Computed values

| crystal | space group | case | method | mean atomic volume [Å³/atom] | measured |
|---|---|---|---|---|---|
| Cs5AuI4 | I4/mmm | - | r²SCAN+D3(BJ)-ATM | 56 | - |
| BaRh2BiSb | P21/m | - | r2SCAN | 24 | - |
| Ta1.5Mo1.5B2 | P4/mbm | random solid solution | r2SCAN | 12 | - |
| VPt2 | Cmcm | - | PBEsol | 14 | VPt2 (Immm): volume 14.39 Å³/atom (diffraction) |
| type-II clathrate Na3Si17 | - | - | r²SCAN+rVV10 | 20 | - |
| La6YAl | P4/mmm | - | r2SCAN | 34 | - |
| MnSn | P213 | - | r2SCAN | 19 | - |
| In6Sn8S19 | P1 | - | r2SCAN | 23 | - |